Simulation summary

When RhCsTe$_{2}$ (space group R$\bar{3}$m, no. 166) is calculated with r²SCAN+rVV10, the mean net atomic charge of Cs from Bader analysis is 0.71 e, the mean net atomic charge of Rh from Bader analysis is -0.08 e and the mean net atomic charge of Te from Bader analysis is -0.31 e. We ran an estimate of Ce³⁺'s light (PBEsol ΔSCF and a learned potential's force constants) on Sr$_{2}$OI$_{2}$ (space group Ibam, no. 72) and found that its estimated Ce³⁺ Stokes shift is 0.29 eV and its estimated FWHM of each of the two Ce³⁺ emission bands at 300 K is 214 meV. When FeBrCl$_{2}$ (space group Imma, no. 74) is calculated with r²SCAN + spin-orbit coupling, the Cl orbital magnetic moment (spin quantization axis along [1 0 0.03]) is 0.003 μ_B. When La2IrGa10 (space group I4/mmm) is calculated with r²SCAN, the real permittivity ε′ at 633 nm is -0.95 and the ε$_{2}$ at 633 nm is 30. We ran r²SCAN + spin-orbit coupling on CdHgSe$_{2}$ (space group P3m1, no. 156) (remark: The undoped crystal's own electrons and holes change the coefficient by 10 μV/K or more up to 10¹⁹ per cm³ at 300 K, up to 10¹⁹ at 600 K and up to 10²⁰ at 900 K, and the second set's often at heavier doping and lower temperature too. Those values, of which some even have their sign reversed, hang on the gap, and on giving electrons and holes the same relaxation time. r2SCAN usually makes a gap too narrow. HSE06 gives these bands a gap of 0.47 eV) and found that its S$_{a}$ (undoped, 300 K) is -115 μV/K, its S$_{a}$ (undoped, 600 K) is -96 μV/K, its S$_{a}$ (undoped, 900 K) is -86 μV/K, its intrinsic S$_{cc}$(300 K) is -124 μV/K, its intrinsic S$_{cc}$(600 K) is -109 μV/K and its intrinsic S$_{cc}$(900 K) is -102 μV/K. When InCuSb$_{2}$Se$_{5}$ (space group Cmc2$_{1}$, no. 36) is calculated with r²SCAN+rVV10, the ΔH$_{f}$ is -0.34 eV/atom. When HfSeS (space group P3m1, no. 156) is calculated with r²SCAN + spin-orbit coupling (remark: The undoped crystal's own electrons and holes change the coefficient by 10 μV/K or more up to 10¹⁸ per cm³ at 900 K, and the second set's often at heavier doping and lower temperature too. Those values hang on the gap, and on giving electrons and holes the same relaxation time. r2SCAN usually makes a gap too narrow. HSE06 gives these bands a gap of 1.28 eV), the intrinsic a-axis conductivity per unit relaxation time (σ$_{a}$/τ) at T = 600 K is 0.0025 ×10¹⁸ per Ω m s, the intrinsic a-axis conductivity per unit relaxation time (σ$_{a}$/τ) at T = 900 K is 0.087 ×10¹⁸ per Ω m s, the intrinsic electrical conductivity in the c direction divided by the relaxation time at 600 K is 0.00043 ×10¹⁸ per Ω m s and the intrinsic electrical conductivity in the c direction divided by the relaxation time at 900 K is 0.017 ×10¹⁸ per Ω m s. When the (10$\bar{1}$0) wurtzite MgTe surface (space group P6$_{3}$mc, no. 186) is calculated with the study of adsorption in HSE06 (starting from r²SCAN+rVV10's structures), the adsorption energy E$_{ads}$ of CO calculated with the HSE06 hybrid functional is -0.37 eV. We ran r²SCAN on Rh$_{3}$MgTl$_{2}$F$_{12}$ (space group R$\bar{3}$m, no. 166) and found that its transport spin polarisation is 100 %. When yttrium strontium oxynitride glass (Y$_{0.6}$Sr$_{0.4}$O$_{1.15}$N$_{0.1}$) is calculated with r²SCAN+rVV10 (remark: a learned potential made the glass), the material density is 4.814 g/cm³, the E is 81.097 GPa, the mean cation coordination number is 5.669, the mean nearest-neighbour bond distance is 2.381 Å and the formation energy per atom is -3.273 eV/atom. We ran HLE17 on SrAs (space group P-6m2) and found that its calculated direct band gap is 1.076 eV. When n-type conduction in TiHfCa$_{2}$O$_{6}$ (space group P2$_{1}$/c, no. 14) is calculated with r²SCAN + spin-orbit coupling, the S at carrier concentration 1e+18 cm⁻³ and T = 600 K is -752 μV/K, the S at carrier concentration 1e+19 cm⁻³ and T = 600 K is -554 μV/K, the S at carrier concentration 1e+20 cm⁻³ and T = 600 K is -359 μV/K and the S at carrier concentration 1e+21 cm⁻³ and T = 600 K is -177 μV/K. When AlNaGe (P4/nmm) is measured, the volume is 21.46 Å³/atom (diffraction). We ran MS2 on AlNaGe (space group P4/nmm, no. 129) and found that its volume is 21.0 Å³/atom. We ran r²SCAN+U on beta-CoSO$_{4}$ and found that its α$_{a}$ (300 K) is 2.2 ppm/°C, its thermal expansion coefficient along the b axis at 300 K is 26.0 ppm/°C and its lattice thermal expansion coefficient (1/c)(dc/dT) at 300 K is 8.9 ppm/°C. When Pb$_{2}$BaCs$_{3}$Br$_{9}$ (space group P$\bar{3}$m1, no. 164) is calculated with HSE, the calculated lowest direct bandgap is 3.66 eV, the calculated band gap in the presence of spin-orbit coupling is 2.72 eV and the calculated lowest direct energy gap with spin–orbit effects is 2.72 eV. When SnFeSr$_{2}$O$_{6}$ (space group P4/mmm, no. 123) is calculated with r²SCAN+U, the magnitude of the Fe spin magnetic moment with spin-orbit coupling is 3.47 μ_B and the net μ$_{spin}$ (SOC) is 4.00 μB per formula unit. Experimentally, CuH (P63mc) has a formation enthalpy of 21 kJ/mol (298 K, polymeric solid). We ran rev-vdW-DF2 on wurtzite CuH and found that its ΔH$_{f}$ is 0.14 eV/atom. When Sc2MnSi3 (space group P63/mmc) is calculated with r²SCAN, the Mn quadrupolar coupling magnitude is 11.6 MHz, the highest Mn NQR frequency is 3.48 MHz, the electric field gradient V$_{zz}$ at Si is -4.79 ×10²¹ V/m² and the asymmetry parameter η of the Si EFG tensor is 0.20. When SnCa$_{3}$O$_{5}$ (space group I4/mcm, no. 140) is calculated with GGA-PBEsol (remark: without LO-TO splitting), the highest optical phonon frequency at Γ is 754 cm^-1. When Ti2VO6 (space group Pnnm) is calculated with r²SCAN+U, the electron effective mass m$_{n}$* (density of states) is 4.3 m₀, the conduction band effective density of states N$_{c}$ at 300 K is 2.2e+20 cm⁻³, the E(next same-spin CB) − E(lowest CB) is 0.01 eV, the effective mass (holes) is 8.2 m₀, the m$_{h}$* (DOS) is 8.0 m₀ and the valence-band effective DOS at 300 K is 5.7e+20 cm⁻³. When K2TlPuCl6 (space group P21/c) is calculated with r²SCAN+U, the number of electrons in occupied 5f states per Pu atom is 5.2, the centroid of the occupied Pu 5f PDOS (E$_{VBM}$ = 0) is -0.53 eV, the number of electrons in occupied 3p states per Cl atom is 5.5 and the centroid of the occupied Cl 3p PDOS (E$_{VBM}$ = 0) is -2.67 eV. We ran vdW-DF3-opt2 on WV (space group Pm$\bar{3}$m, no. 221) and found that its average DOS within approximately ±0.4 eV of the Fermi level is 0.900 states/eV per atom. When Pd$_{3}$NbMg$_{2}$ (space group P4/mmm, no. 123) is calculated with r²SCAN, the closest Mg–Pd contact distance is 2.73 Å and the closest Nb–Pd contact distance is 2.83 Å. We ran r²SCAN on CaOBr$_{2}$ (space group Cm, no. 8) and found that its energy above the convex hull is 34 meV atom⁻¹, its cohesion energy is 3.60 eV/atom and its D$_{calc}$ is 3.75 g/cm³. We ran r²SCAN on ZrSi$_{2}$C$_{3}$ (space group Imm2, no. 44) and found that its ΔH$_{f}$ is -0.18 eV/atom. When NbBaAsO$_{6}$ (space group P312, no. 149) is calculated with r²SCAN, the electron effective mass m$_{n}$* (density of states) is 0.95 m₀, the conduction band effective density of states N$_{c}$ at 300 K is 2.3e+19 cm⁻³, the energy separation between the two lowest conduction bands is 1.79 eV, the effective mass (holes) is 2.0 m₀, the m$_{h}$* (DOS) is 1.8 m₀ and the valence-band effective DOS at 300 K is 6.3e+19 cm⁻³. When UAu2 (space group P6/mmm) is calculated with GGA-PBEsol (remark: not the ground state), the magnetic moment per atom is 0.73 μB per atom. When Zr2Si (space group I4/mcm) is calculated with r²SCAN, the real permittivity ε′ at 633 nm is 1.9 and the ε$_{2}$ at 633 nm is 20. When Mg$_{\mathrm{Ca}}$ in orthorhombic CaF$_{2}$ is calculated with r²SCAN with HSE06 band edges (remark: further charges may be stable), the zero-phonon transition energy for electron capture by the q = +1 defect is 7.82 eV, the reorganisation energy λ for electron capture by a centre of charge +1 is 2.85 eV, the mean phonon energy ħω for electron capture at q = +1 is 53 meV, the lower-bound Huang-Rhys factor for capture of an electron by the defect with charge +1 is 53.2, the classical electron capture barrier for charge state +1 is 2.18 eV and the free-to-bound emission peak (radiative electron capture, initial q = +1) is 4.98 eV. When In$_{8}$Pt$_{3}$La$_{3}$ (space group C2/m, no. 12) is calculated with r²SCAN, the plasma frequency ω$_{p}$ is 2.66 eV, the Fermi velocity v$_{F}$ (rms) is 4.00 ×10⁵ m/s, the ρλ is 30.5 ×10⁻¹⁶ Ω m², the smallest intraband plasma frequency is 1.91 eV, the highest plasma frequency ω$_{p}$ in any direction is 3.61 eV and the ρλ product along the best axis is 16.6 ×10⁻¹⁶ Ω m². When Pt$_{2}$RhCr (space group I4/mmm, no. 139) is calculated with r²SCAN, the reflectivity (450 nm) is 62 %, the reflectivity (550 nm) is 65 %, the reflectivity (633 nm) is 69 % and the reflectivity (650 nm) is 70 %. When fcc Ag(110)/half-Heusler LiZnP(110), lattice match 2 is calculated with r²SCAN+rVV10, the shortest interatomic distance across the interface is 2.48 Å and the interfacial dipole is 0.644 eV.